DFT results

ordered Mg0.5Zn0.5O (P3m1, No. 156), lithium substitutional on magnesium (LiMg), Δμ at the growth limit of lowest defect ΔHf by r2SCAN with HSE06 band edges (remark: further charges may be stable) => formation energy with the Fermi level at midgap 0.65 eV
monoclinic hafnium dioxide (P21/c, No. 14), nitrogen substitutional on oxygen next to a sulfur substitutional on oxygen (NO–SO) by HSE06 (remark: N_O–S_O(+7) has rearranged away from the named sites; N_O–S_O(+7) may not be converged; the host may rearrange around N_O(+6); N_O(+6) may not be converged; S_O(+8) may not be converged; a level of N_O–S_O may be missing) => Eb (energy released on pairing) for Fermi level at the host's own trapped hole's level -2.99 eV
V7Ni (Im-3m, No. 229) by PET-OMat-S (machine-learned potential) => isotropic aggregate VP 5.823 km/s, polycrystalline shear wave velocity 2.192 km/s, elastic Debye temperature θD 314.5 K
MgZn2Se3 (Cc, No. 9), holes by HSE06 + spin-orbit coupling => max. power factor/τ (Seebeck magnitude ≥ 100 μV/K, T = 600 K) 26 ×10¹⁰ W/(m K² s)
In5GaP5As (P3m1, No. 156), (11-20) in-plane biaxial strain of +2%, no out-of-plane cell relaxation by GFN1-xTB (tight binding) (remark: without LO-TO splitting) => top zone-centre optical mode 338 cm^-1
Ru2O3 (ruthenium sesquioxide) (Cmcm, No. 63) by r²SCAN => DOS near EF (about ±0.2 eV) 0.576 states/eV per atom
C3S2 (carbon subsulfide) (Cmce, No. 64), under 1 GPa by optPBE-vdW => lowest zone-center optical phonon frequency (negative if imaginary) 30.60 cm^-1
CuScOS (P2221, No. 17) by r²SCAN => formation energy relative to the convex hull 123 meV/atom, cohesive energy 5.48 eV/atom, mass density 3.73 g/cm³
Cd2Br3F (C2/m, No. 12) by r2SCAN+rVV10 => intralayer electron effective mass 0.36 m₀, electron density-of-states effective mass 0.36 m₀, effective density of states for electrons at T = 300 K 5.3e+18 cm⁻³, energy of the next conduction band above the lowest one 1.08 eV, mh 1.3 m₀, effective mass of holes within the layers 0.92 m₀
BiMn3(BO3)4 (C2, No. 5) by r2SCAN+U => minimum B–O interatomic distance 1.36 Å, minimum Mn–O interatomic distance 1.90 Å, minimum Bi–O interatomic distance 2.32 Å
YAgIn (Pnma, No. 62) by r²SCAN => minimum Ag–In interatomic distance 2.75 Å, minimum Y–Ag interatomic distance 3.23 Å
orthorhombic GdTiO3 by r2SCAN+U => direction-averaged coefficient of linear thermal expansion (CLTE) at 300 K 8.8 ppm/K, mean αL (300–1000 K) 10.1 ppm/K, full-QHA average linear expansion coefficient α at 300 K 9.2 ppm/K, average Gruneisen parameter at 300 K 1.72, rate of pressure rise with temperature at constant volume at 300 K 4.8 MPa/K, zero-point volume expansion 0.71 % of volume
PbBiO2F (P21/m, No. 11), -0.75% strain applied along the [001] axis by PBEsol => lowest zone-center optical phonon frequency (negative if imaginary) 57.83 cm^-1, relative permittivity εr (electronic contribution, averaged over directions) 5.089, n∞ (orientational average) 2.256
Mg3Bi (Pm-3m) by r²SCAN => intensity reflection coefficient at 450 nm 66 %, intensity reflection coefficient at 550 nm 66 %, intensity reflection coefficient at 633 nm 64 %, intensity reflection coefficient at 650 nm 63 %
NbMoCo6 (P-6m2, No. 187) by r²SCAN => optical dielectric constant (real part, 633 nm) 10, imaginary part of the relative permittivity at 633 nm 50
Ba2MnTeO6 (Fm-3m, No. 225) by r²SCAN => magnetization M 0.50 Bohr magnetons per atom
ScGa(BO3)2 (R-3), electrons by HSE06 + spin-orbit coupling => highest power factor normalised by the relaxation time at 300 K 17 ×10¹⁰ W/(m K² s), highest power factor normalised by the relaxation time at 600 K 32 ×10¹⁰ W/(m K² s), highest power factor normalised by the relaxation time at 900 K 36 ×10¹⁰ W/(m K² s)
Pd5PtAg6 (Immm, No. 71) by r²SCAN => cell volume per atom 16.0 Å^3/atom
ZnSnTe2 (R-3m, No. 166), 2/2 SL by PBEsol => heat of formation -0.22 eV/atom
AgBiP2S6 (P-1), on the r2SCAN+rVV10 structure by G₀W₀@r2SCAN => calculated lowest direct bandgap 2.28 eV [expt.: band gap = 1.7 eV (powder, 295 K, diffuse reflectance)]
La8Ir24Ga15Bi (Cmm2, No. 35), (111) surface plane by r²SCAN => E_surf 1.57 J/m^2
Li2CuCl3 (Imm2, No. 44) by r²SCAN => average electron effective mass 0.46 m₀
LaCoRhGe2 (I-4m2) by r²SCAN => shear modulus of elasticity 56.3 GPa, E 145 GPa, Poisson coefficient 0.28, mass density 8.13 g/cm³, bulk modulus B 112 GPa, universal anisotropy factor AU 0.26
HfMnNi4 (F-43m, No. 216) by r²SCAN => magnetization M 0.82 Bohr magnetons per atom
LaYO2H2 (P-4m2, No. 115) by DD-RSH-CAM => calculated smallest direct gap 5.673 eV
Cu2CdSnSeS3 (Cm, No. 8), (20-1) surface plane, Cu2SeS termination above CdSnS2, from the bulk band edges by HSE06 => valence band maximum below the vacuum level 6.19 eV
Cd3SeS2 (Fdd2, No. 43), self-trapped hole (STH) by r2SCAN+rVV10 (remark: no self-trapped carrier was found) => trapping energy 0.00 eV
C28H20CoN8O12 (C2, No. 5) by r2SCAN+rVV10 shifted to the HSE06 gap => calculated offset of the absorption onset above the band gap 0.08 eV, photon energy at which the direct absorption coefficient reaches 10 μm⁻¹ 5.39 eV, direct-transition absorption coefficient α(589 nm) 0.00 per μm, ideal solar cell efficiency for a 0.5 μm thick absorber with direct absorption only 4.3 %
Ia-3 Lu2O3(100) on P41212 SiO2(001) by r2SCAN+rVV10 with HSE06 band edges => valence band discontinuity ΔEv (positive if higher in Lu2O3) 1.25 eV, conduction band discontinuity ΔEc (positive if higher in Lu2O3) -0.59 eV
Ag2CdGeSeTe3 (Cm, No. 8), +2% strain applied along the [100] axis by rSCAN (remark: doubtful: the gap is so narrow that the bands may be crossed or inverted) => calculated energy gap 0.12 eV
Zr2S3Te (Pmn21) by r2SCAN+rVV10 => B0 30 GPa
BaAgSn (P63/mmc, No. 194) by r²SCAN => barium 5p occupation number per atom 6.0, centroid of the occupied Ba 5p PDOS (EF = 0) -13.61 eV, silver 4d occupation number per atom 9.8, centroid of the occupied Ag 4d PDOS (EF = 0) -4.65 eV, tin 5s occupation number per atom 1.7, centroid of the occupied Sn 5s PDOS (EF = 0) -6.87 eV